{"compound": "B2 O6 Sn1 Ti1", "space_group": "R-3", "method": "HSE", "calculated Eg^dir [eV]": 3.24, "calculated band gap with SOC [eV]": 3.16, "calculated spin-orbit-corrected direct band-gap energy [eV]": 3.23}
{"compound": "Ca1 Cu3 Ga2 O12 Sb2", "space_group": "Pn-3", "method": "HSE", "calculated Eg^dir [eV]": 3.60, "calculated band gap with SOC [eV]": 3.57}
{"compound": "Ca1 Ir1 O6 Pb2", "space_group": "P2_1/c", "method": "HSE", "calculated Eg^dir [eV]": 0.89}
{"compound": "I1 La1 O9 V2", "space_group": "Pbcm", "method": "HSE", "calculated Eg^dir [eV]": 4.00, "calculated band gap with SOC [eV]": 3.95, "calculated spin-orbit-corrected direct band-gap energy [eV]": 4.00}
{"compound": "Ac2 Ce1 Co1 O6", "space_group": "P2_1/c", "method": "r²SCAN+U", "calculated Eg^dir [eV]": 2.00, "calculated band gap with SOC [eV]": 1.90}
{"compound": "O12 Sc6 Se1", "space_group": "R-3", "method": "HSE", "calculated Eg^dir [eV]": 4.55}
{"compound": "C13H13NOSe", "space_group": "P-1", "method": "HSE", "calculated Eg^dir [eV]": 3.19, "calculated band gap with SOC [eV]": 3.17}
{"compound": "Nb3 O12 Ta5", "space_group": "R-3", "method": "HSE", "calculated Eg^dir [eV]": 0.92, "calculated band gap with SOC [eV]": 0.81, "mass density [g/cm³]": 8.42, "decomposition energy (negative if stable) [meV per atom]": 2}
{"compound": "K4 O5 Pu1", "space_group": "P-1", "method": "HSE", "calculated Eg^dir [eV]": 2.37}
{"compound": "antiperovskite Ca3SnO", "space_group": "Pm-3m", "method": "HSE", "calculated Eg^dir [eV]": 0.38, "mass density [g/cm³]": 3.76, "decomposition energy (negative if stable) [meV per atom]": -49}
{"compound": "Ge1 Li2 Te4 U1", "space_group": "P2/m", "method": "HSE", "calculated Eg^dir [eV]": 1.06}
{"compound": "Eu1 K1 S4 Si1", "space_group": "P2_1/m", "expt.": "Eu1 K1 S4 Si1 (P21): band gap = 1.72 eV", "method": "HSE", "calculated Eg^dir [eV]": 0.40}
{"compound": "Cl6 Cu2 Te1", "space_group": "R-3", "method": "HSE", "calculated Eg^dir [eV]": 2.79, "calculated band gap with SOC [eV]": 2.29, "calculated spin-orbit-corrected direct band-gap energy [eV]": 2.46}
{"compound": "As4 Mg1", "space_group": "P4_12_12", "method": "HSE", "calculated Eg^dir [eV]": 1.50, "calculated band gap with SOC [eV]": 1.45}
{"compound": "γ-anhydrous sodium tetraborate", "method": "HSE", "calculated Eg^dir [eV]": 6.80, "calculated band gap with SOC [eV]": 6.80}
{"compound": "Bi1 Rh1 S1", "space_group": "P2_13", "method": "r²SCAN", "calculated Eg^dir [eV]": 0.94, "calculated band gap with SOC [eV]": 0.45}
{"compound": "C16H18O2", "space_group": "Fdd2", "method": "HSE", "calculated Eg^dir [eV]": 4.33, "calculated band gap with SOC [eV]": 4.30}
{"compound": "Ta2O5", "space_group": "C2/m", "expt.": "Ta2O5 (Amm2): band gap = 4.0 eV (powder, diffuse reflectance); Ta2O5 (phase not stated): band gap = 4.0 eV (n-type)", "method": "GW (G0W0 from r²SCAN)", "calculated Eg^dir [eV]": 5.04, "quasiparticle weight at the valence band maximum": 0.75, "spectral weight of the quasiparticle peak at the CBM": 0.81, "calculated band gap with SOC [eV]": 4.17, "calculated spin-orbit-corrected direct band-gap energy [eV]": 5.00}
{"compound": "Ag1 Cu1 O6 V2", "space_group": "C2/c", "method": "HSE", "calculated Eg^dir [eV]": 2.00, "calculated band gap with SOC [eV]": 1.98}
{"compound": "La2 S2 Se1", "space_group": "P-3m1", "method": "HSE", "calculated Eg^dir [eV]": 3.13, "calculated band gap with SOC [eV]": 2.96}
{"compound": "SrCaBiCmO6", "space_group": "P-1", "method": "HSE", "calculated Eg^dir [eV]": 2.76}
{"compound": "Mo1 O7 Pr3", "space_group": "P2_12_12_1", "method": "HSE", "remark": "4f levels left out", "calculated Eg^dir [eV]": 2.16}
{"compound": "Ba2 O1 Te1", "space_group": "P4/nmm", "expt.": "band gap = 2.93 eV (single crystal, optical absorption edge), optical gap = 3.0 eV (approximate value)", "method": "HSE", "calculated Eg^dir [eV]": 1.46, "calculated band gap with SOC [eV]": 1.29, "mass density [g/cm³]": 4.66, "decomposition energy (negative if stable) [meV per atom]": 210}
{"compound": "C12H16N2O5", "space_group": "P-1", "method": "HSE", "calculated Eg^dir [eV]": 4.49, "calculated band gap with SOC [eV]": 4.44}